Task: estimate the r2SCAN result for CaCu4Sn2 (I4/mcm).
Answer: bulk modulus K 90 GPa

Task: estimate the r2SCAN result for As₂SeSiY₄ (I4̄m2).
Answer: bulk modulus K 78 GPa

Task: estimate the r2SCAN result for Ru2Rh (Cmcm).
Answer: bulk modulus K 319 GPa

Q: What does r2SCAN give for BaGa₃Sr (Cmcm)?
A: The bulk modulus K is 29 GPa.

Task: estimate the r2SCAN result for EuHo₂S₄ (Pnma).
Answer: bulk modulus K 64 GPa

Task: estimate the r2SCAN+D4 result for arsenic telluride (Cmc2₁).
Answer: bulk modulus K 12 GPa
Experiment gives As2Te3 (C2/m) a bulk modulus of 24 GPa (powder, high-pressure X-ray diffraction).

Task: estimate the r2SCAN+rVV10 result for FeIn2TeSe3 (P1).
Answer: bulk modulus K 33 GPa

Task: estimate the r2SCAN result for Cu₂F₇K₃ (I4/mmm).
Answer: bulk modulus K 59 GPa

Q: What does PBEsol give for Au₂Mg₄Sn (R3̄m)?
A: The bulk modulus K is 61 GPa.

Q: What does PBE give for indium phosphide?
A: The bulk modulus K is 60 GPa.
Experimentally, it has a bulk modulus of 71 GPa (from measured elastic constants).

Q: What does PET-OMat-S (machine-learned potential) give for Ir₄Ni (R3̄m)?
A: The bulk modulus K is 302 GPa.

Task: estimate the vdW-DF-cx result for CoSn (Pm3̄m) (in the CoAl lattice).
Answer: bulk modulus K 494 GPa